Task: estimate the r2SCAN+rVV10 result for Hg3SbS4Cl (space group #146).
Answer: formation energy -0.29 eV atom⁻¹

Task: estimate the hybrid DFT (HSE06) result for TaRhGe (space group #216).
Answer: calculated band-gap energy 1.73 eV

Q: What does hybrid DFT (HSE06) give for CsYCdSe3 (space group #63)?
A: The calculated direct band gap is 3.10 eV.
When CsYCdSe3 (Cmcm) is measured, the optical gap is 2.54 eV (for light along the 11.1 Å axis, at an unstated temperature, by optical absorption, on a single crystal).

Q: What does revPBE give for NiB (nickel monoboride) (space group #63) (pressure: 3 GPa)?
A: The average DOS within approximately ±0.2 eV of the Fermi level is 0.283 states/eV per atom and the mean Fermi speed is 4.765 10⁵ m/s.